What is the first ionization energy of actinium (Ac)? It is 519 kJ/mol.

The element thorium (Th) has a first ionization energy of 609 kJ/mol.

Uranium (U) has a first ionization energy of 598 kJ/mol.

The element neptunium (Np) has a first ionization energy of 605 kJ/mol.

Plutonium (Pu)'s first ionization energy is 581 kJ/mol.

What is the first ionization energy of americium (Am)? It is 576 kJ/mol.

The first ionization energy of Cm is 578 kJ/mol.

The measured first ionization energy of Bk is 598 kJ/mol.

The first ionization energy of the Cf atom is 606 kJ/mol.

In the gas phase, Es has a first ionization energy of 614 kJ/mol as a free atom.